First-principles data

* GeBi2Te4 (R-3m), isolated sheet, 2-layer-thick film: rVV10 energy of cleavage 0.42 J/m^2
* IrSiS (P21/c): HSE06 calculated direct gap E_g^dir 1.97 eV
* (110)-oriented zincblende indium antimonide surface, film 4.6 angstroms in thickness: rev-vdW-DF2 surface ionization potential 4.92 eV [observed: surface ionisation energy = 4.77 eV (single crystal, (110) face, 300 K, p-type, 5e14 cm-3, photoelectric emission)]
* Li8AlN (P3m1): r2SCAN, from the optical spectrum free-carrier plasma energy 5.30 eV
* antimony trisulfide (P21/m): HSE06 calculated direct gap E_g^dir 1.87 eV, calculated band gap with SOC 1.73 eV [observed: Sb2S3 (Pnma): smallest direct gap = 1.72 eV (single crystal, optical absorption), band gap = 1.78 eV (298 K, direct)]
* BaPt (Pm-3m): r2SCAN magnetic moment per atom 0.00 μB per atom
* LiCu3Fe4O12 (Im-3), transition: Curie: r2SCAN energy of the disordered local moment (DLM) state above the ordered state 190 meV per spin, fraction of the local moment magnitude retained in the spin-disordered state 99 %, pressure difference Δp (magnetically disordered minus ordered) 0.5 GPa
* La2BeO4 (P21/c): an optimally tuned hybrid (PBE-based, with a spin-orbit correction) calculated E_g,dir − E_g,fund (OT hybrid functional) 0.01 eV
* ordered InP0.6Sb0.4 (R3m): PBEsol calculated energy gap 0.00 eV
* RuPtAgTi (F-43m): AM05 calculated energy gap 0.00 eV
* zincblende cadmium telluride (F-43m): PET-OMAD-S (machine-learned potential) lattice thermal conductivity at 300 K, averaged over x, y and z 6.907 W/(m·K), directionally averaged lattice thermal conductivity at 300 K without isotope scattering 7.076 W/(m·K) [observed: thermal conductivity = 6 W/(m K) (300 K)]
* Rb2HgTe2 (Ibam): r2SCAN+rVV10 ε(0) 9.2
* KNi2As2 (P-3m1): r2SCAN magnetic moment per atom 0.00 μB per atom
* TiRu (R-3m): LDA DOS within ~0.4 eV of E_F 0.295 states/eV per atom
* B1 lithium bromide: PET-OMAD-S (machine-learned potential) arithmetic mean of the Voigt and Reuss shear moduli 19.05 GPa, Young's modulus (Voigt–Reuss–Hill average) 47.11 GPa, elastic constant C11 53.90 GPa, elastic constant C12 17.79 GPa, elastic constant C44 19.74 GPa, Poisson's ratio (Voigt–Reuss–Hill average) 0.237 [observed: shear modulus = 15.02 GPa (NaCl structure, polycrystal, 298 K, Voigt-Reuss-Hill average of single-crystal constants, from single-crystal elastic constants), Young's modulus = 37.67 GPa (NaCl structure, polycrystal, 298 K, Voigt-Reuss-Hill average of single-crystal constants, from single-crystal elastic constants), C11 = 39.4 GPa (single crystal, 298 K), C12 = 18.8 GPa (rock salt, single crystal), C44 = 19.3 GPa (295 K), Poisson's ratio = 0.267 (single crystal, 300 K)]
* GaAs with 1.2×10¹⁴ cm⁻³ Ge at +0.44% strain: effective-mass theory with HSE06 parameters and dopant level (remark: the next with an even envelope) spacing to the next energy level 18.8 meV
* TaNbMo2 (Cmm2): PET-OMAD-S (machine-learned potential) arithmetic mean of the Voigt and Reuss shear moduli 61.89 GPa, Young's modulus (Voigt–Reuss–Hill average) 168.8 GPa, Poisson's ratio (Voigt–Reuss–Hill average) 0.364, polycrystalline longitudinal sound velocity 4.948 km s⁻¹, polycrystalline shear wave velocity 2.290 km s⁻¹, Debye temperature derived from elastic moduli 302.4 K
* CsCl-type LaTl: r2SCAN density 9.06 g/cm^3, formation energy with respect to competing phases -22 meV atom⁻¹, cohesive energy 3.54 eV per atom, DOS at the Fermi level 0.72 per eV per atom
* strontium selenite (Pnma): r2SCAN+rVV10 density 4.76 g/cm^3, formation energy with respect to competing phases -134 meV atom⁻¹, cohesive energy 4.75 eV per atom
* Zn(ClO2)2 (C2): r2SCAN magnetic moment per atom 0.00 μB per atom
* BaCu2 (P6/mmm): r2SCAN electrical resistivity of a square nanowire 8 nm wide at 300 K (r2SCAN) 30.4 uOhm cm
* Co2O(PO4) (I41/amd): r2SCAN+U density 4.38 g/cm^3, formation energy with respect to competing phases 42 meV atom⁻¹, DOS at the Fermi level 0.12 per eV per atom
* skutterudite cobalt triphosphide: r2SCAN+rVV10 density 4.46 g/cm^3, cohesive energy 4.43 eV per atom [observed: density = 4.41 g/cm³ (skutterudite, 298 K, X-ray density)]
* KCuF4 (I4/mcm): r2SCAN density 3.60 g/cm^3, cohesive energy 3.57 eV per atom
* Heusler HfPd2Al (Fm-3m), under 8 GPa: LDA min. optical phonon freq. at Γ (imag. as negative) 96.62 cm^-1
* Li2Ca3Sb4 (P21/c): HSE06 calculated direct gap E_g^dir 0.85 eV
* W2Mo3Se2S8 (P3m1): r2SCAN+D4 lowest hole effective mass in any crystal direction 0.59 m_0, m_h* along the heaviest direction 4.50 m_0, splitting between the top two valence bands at the VBM 0.16 eV, mean in-plane effective mass of holes m_h* 0.59 m_0
* rocksalt yttrium monosulfide: PET-OMAD-S (machine-learned potential) (remark: without LO-TO splitting) ω_max(Γ) 295 cm^-1
* RbZn2PS (I4mm): r2SCAN density 4.07 g/cm^3, formation energy with respect to competing phases -9 meV atom⁻¹
* ScAlP2 (P-4m2): PBEsol CBM effective mass 0.48 m_0
* PbBiTe4 (P2/m): r2SCAN+rVV10 integrated solar absorptance A_sol of an optically flat surface 33 %, localised surface plasmon Q factor (−ε_1/ε_2) for 300 nm light 1.09, E_p,mid/E_p,max of the three principal plasma energies 0.47
* Bi2TeBr (R-3m): optB86b-vdW magnetic moment per atom 0.00 μB per atom